{"compound": "rhombohedral YOF", "space_group": "R-3m", "method": "G0W0 with spin-orbit coupling", "theoretical band gap [eV]": 7.62, "lab value": "band gap = 7.2 eV (powder)"}
{"compound": "orthorhombic Sr3Sn2O7", "space_group": "Cmcm", "system": "germanium-for-oxygen substitution (Ge_O) (site 1 of 4), 1-in-14 replacement", "method": "hybrid DFT (HSE06)", "lattice parameter along the a axis [angstrom]": 20.74, "lattice parameter b [angstrom]": 6.065, "unit-cell parameter c [angstrom]": 5.878, "average nearest-neighbor distance at the 2-coordinate dopant site [angstrom]": 2.547, "volume change per atom [%]": 9.001}
{"compound": "InP/Cd0.875Mg0.125S0.8125Se0.1875 on InP(110)", "method": "HSE06 + SOC", "remark": "this method failed a lab check: barrier for electrons", "electron barrier from the first layer into the second layer [eV]": -0.123}
{"compound": "amorphous Ge0.16As0.11Se0.73", "method": "r2SCAN+rVV10", "remark": "a learned potential made the glass", "ε_∞": 6.92, "static relative permittivity": 9.21}
{"compound": "monoclinic La3Fe2In3", "space_group": "C2/m", "method": "DFT (r2SCAN)", "remark": "metallic, and in good metals electrons carry most of the heat", "Pugh ratio (K/G)": 2.18, "speed of longitudinal sound waves [km/s]": 3.49, "S-wave velocity V_S [km/s]": 1.86, "average speed of sound [km/s]": 2.08, "Debye temperature [K]": 209, "lower limit of lattice thermal conductivity [W m⁻¹ K⁻¹]": 0.46}
{"compound": "tetragonal LuAlO3", "space_group": "I4/mcm", "method": "DFT (r2SCAN)", "Al quadrupolar coupling constant C_Q (absolute value) [MHz]": 1.96, "highest nuclear quadrupole resonance frequency of aluminum [MHz]": 0.588}
{"compound": "rhombohedral PbCd2UO6", "space_group": "R-3", "method": "DFT (r2SCAN)", "theoretical smallest same-k valence-to-conduction gap with SOC [eV]": 1.58}
{"compound": "orthorhombic LiCoPO4", "space_group": "Pnma", "method": "r2SCAN+U", "Co 3d orbital occupancy per atom": 7.2, "occupied Co 3d band center relative to the valence band maximum [eV]": -2.59, "P 3p orbital occupancy per atom": 1.1, "occupied P 3p band center relative to the valence band maximum [eV]": -6.15, "O 2p orbital occupancy per atom": 5.1, "occupied O 2p band center relative to the valence band maximum [eV]": -3.92}
{"compound": "red bronze KMo3O9", "space_group": "C2/m", "system": "r²SCAN-relaxed geometry", "method": "G0W0@PBE", "theoretical band gap [eV]": 1.32}
{"compound": "La2PtGa3", "space_group": "Imm2", "method": "PET-OMAD-S (machine-learned potential)", "lowest optical-branch frequency at the BZ center (negative for an imaginary mode) [cm⁻¹]": 20.32}
{"compound": "GaSF", "system": "neutral sulfur monovacancy (V_S) in a sheet, vs. pure elements, 48 atoms/cell", "method": "hybrid DFT (HSE06)", "energy of formation [eV]": 3.56}
{"compound": "cubic SrCa3Pt", "space_group": "Pm-3m", "method": "DFT (r2SCAN)", "resistivity ρ at 300 K [μΩ cm]": 16.4}
{"compound": "monoclinic Hg3VO2F6", "space_group": "C2/m", "method": "hybrid DFT (HSE06)", "theoretical smallest direct gap [eV]": 2.65, "bandgap calculated with spin–orbit coupling (SOC) [eV]": 2.53}
{"compound": "Pr2ZnPdO6", "space_group": "P21/c", "method": "DFT (r2SCAN)", "average Bader volume of Pr [Å³]": 16.4, "average Bader volume of Zn [Å³]": 8.1, "average Bader volume of Pd [Å³]": 10.7, "average Bader volume of O [Å³]": 11.9}
{"compound": "MgCdSeS", "space_group": "P3m1", "method": "r2SCAN+rVV10", "main component V_zz of the EFG tensor at Mg [×10²¹ V/m²]": -0.18, "Mg quadrupolar asymmetry parameter η_Q": 0.00, "Mg quadrupolar coupling constant C_Q (absolute value) [MHz]": 0.865, "highest nuclear quadrupole resonance frequency of magnesium [MHz]": 0.260, "main component V_zz of the EFG tensor at Cd [×10²¹ V/m²]": 0.77, "Cd quadrupolar asymmetry parameter η_Q": 0.00}
{"compound": "NiPd6Hg5", "space_group": "P4/nmm", "method": "DFT (r2SCAN)", "modulus of rigidity (G) [GPa]": 38, "Young's modulus (Y) [GPa]": 105}